Computed values

compound, space group, case, method, computed bandgap [eV], experimental value
NbVC, No. 156, -, SCAN, 0.00, -
hawleyite (cadmium sulfide), -, +2.4% uniaxial strain along [111], rSCAN, 1.33, "unstrained CdS (zincblende, F-43m): band gap 2.4 eV (300 K, direct)"
LaPt₃B, No. 99, -, r²SCAN, 0.00, -
bismuth dioxide, No. 15, -, GGA-PBE, 0.98, optical gap 2.0 eV (at an unstated temperature)
TaTi3Si4, Pmmm, +4.5% biaxial strain in the (001) plane, GGA-PBEsol, 0.00, -
NaMnVO4, Cmcm, -, r2SCAN+U, 2.81, -
antifluorite rubidium sulfide, -, at 1.5 GPa, GW (G0W0@LDA), 3.67, -
In₂GaSb₃, No. 36, -, revTPSS, 0.00, -
CoBe₃, No. 221, -, GGA-PBE, 0.00, -
sulvanite copper tantalum sulfide, -, -, HSE, 2.97, band gap 2.75 eV (sulvanite)
Ti₂FeCo₂Sb₂, No. 115, -, r²SCAN, 0.00, -
AgAu₄Pd, No. 187, -, WC, 0.00, -